Computed values

LiCu₂AsS₄ in I-42m / SevenNet-0 (machine-learned potential) / cell volume per atom 19.3 Å3/atom
MgNiIr2 in C2/m / DFT (r2SCAN) / density of states at the Fermi level 0.84 per eV per atom
Y3AuN in Pm-3m / DFT (r2SCAN) / Im ε_inter at ħω = 0.5 eV 40 / Im ε_inter at ħω = 0.75 eV 26 / Im ε_inter at ħω = 1 eV 13 / Im ε_inter at ħω = 1.25 eV 11 / Im ε_inter at ħω = 1.5 eV 8.8 / Im ε_inter at ħω = 2 eV 11
LaFeO₃ in Imma / ωB97X / calculated Eg (direct) 8.524 eV / maximum site-projected spin moment 4.126 μ_B [lab value: LaFeO3 (Pnma): ordered moment 4.4 μB (for Fe, 110 K, neutron powder diffraction)]